crystal; symmetry; system; measured; method; remark; result
ScTi₂B₆; R3̄m; -; -; PET-OMAD-S (machine-learned potential); -; volume 8.8 Å^3/atom
ThPb; Fm3̄m; -; -; r2SCAN; -; formation energy from the elements -0.48 eV atom⁻¹
NiAs-type MgS; -; -; -; PBEsol; -; minimum optical phonon frequency ω_min at the Γ point (imaginary modes negative) 173.3 1/cm
MoIr; P3̄m1; -; -; r2SCAN; doubtful: it includes the strain energy of another functional's geometry; formation energy from the elements -0.05 eV atom⁻¹
fluorite-type NiSi₂; -; -; -; LDA; -; N(E) within ~0.4 eV of EF 0.266 states/eV per atom
BaPbSnBi; Pmmm; -; -; r²SCAN+rVV10; -; volume 32.1 Å^3/atom
Ta11W3Pt2Se2; P4mm; compare: mixture; -; PBEsol; -; "PBEsol equilibrium volume 17.28 Å^3/atom; PBEsol formation enthalpy ΔHf at 0 K -0.330 eV atom⁻¹"
TaWTi₂; F4̄3m; at the lattice parameters of TaWMo₂; -; PBEsol; -; minimum optical phonon frequency ω_min at the Γ point (imaginary modes negative) 125.2 1/cm
CsRb₂Ag₃Sb₂; R3̄m; nonmagnetic calculation; -; r2SCAN; -; formation energy from the elements -0.44 eV atom⁻¹
NaNbO₂; P6₃/mmc; -; -; an independent-particle absorption spectrum (r²SCAN, shifted to HSE06's gap); -; "ε∞ (IPA) 7.30; Δn(ω→0) in the IPA 0.944; static refractive index in the independent-particle approximation 2.70; calculated optical absorption edge minus bandgap 0.14 eV"
Cs₄TeS₅; P1; -; -; G₀W₀@r²SCAN, before the exciton; -; calculated Eg (G0W0, no excitonic correction) 3.02 eV
YScSb₂; P4/mmm; -; -; r2SCAN; -; volume 27.8 Å^3/atom
Ag₂Sr₃O₄Br₂; I4/mmm; -; -; rev-vdW-DF2; -; "crystal density 5.75 g/cm3; signed distance to the hull of all other phases (positive above) -9 meV atom⁻¹; electronic density of states at the Fermi level N(EF) 0.13 per eV per atom"
Nb3Cr3C4; P4mm; at 2.5 GPa; -; PBEsol; doubtful; volume 11.0 Å^3/atom
MgZn2S2Te; P3m1; -; -; HSE06; -; calculated direct band gap 1.511 eV
CsCuCd₂Se₃; Ama2; -; -; HSE06; -; volume 29.0 Å^3/atom
layered α-LiAlO₂; -; -; LiAlO2 (P41212): thermal conductivity = 13.5 W/(m K) (300 K, experimental value quoted from Ortiz et al.); PBEsol; -; "average κL at 300 K 23.78 W/(m·K); lattice contribution to the thermal conductivity normal to the c axis at 300 K 30.54 W/(m·K); c-axis lattice thermal conductivity at 300 K 10.24 W/(m·K); average κL at 300 K (isotopically pure) 24.74 W/(m·K)"
Ca₂ZnH₆; Fm3̄m; -; -; r2SCAN; -; "crystal density 2.80 g/cm3; signed distance to the hull of all other phases (positive above) 92 meV atom⁻¹; energy of cohesion 2.56 eV atom⁻¹"
ScCrFeSi₂; P4₂/mmc; -; -; PBEsol+DMFT at 600 K with a fixed double counting, paramagnetic; -; "paramagnetic DMFT band gap 0.0 eV; DMFT local moment μ_loc (instantaneous) 2.61 μB; long-lived local magnetic moment (DMFT) 1.8 μB"
hexagonal diamond Si; P63/mmc; +1.5% shear strain between [1-100] and [11-20]; unstrained Si (phase not stated): smallest direct gap = 3.4 eV (4.2 K, at the Γ point); HSE06@PBE; -; calculated direct band gap 1.610 eV
LaInBr₄; Pmc2₁; -; -; optB86b-vdW; -; formation energy from the elements -1.57 eV atom⁻¹
MgBe₂P₂; P3̄m1; -; -; r2SCAN; -; "modulus of rigidity 64.4 GPa; modulus of elasticity in tension 157 GPa"
Rh2O3(III)-type In₂O₃; -; (001)-plane biaxial strain: -3%; -; PET-MAD-S 1.6 (machine-learned potential); -; "E(ε) − E(0) 18.56 meV atom⁻¹; mean in-plane stress (negative in compression) -7.916 GPa"
ZrTa₂Nb₃N₆; Cm; neutral antisite Zr on the Ta sublattice (Zr(Ta)) (site 1 of 2), 36-site supercell; -; PBEsol; -; N(E) within ~0.4 eV of EF 0.289 states/eV per atom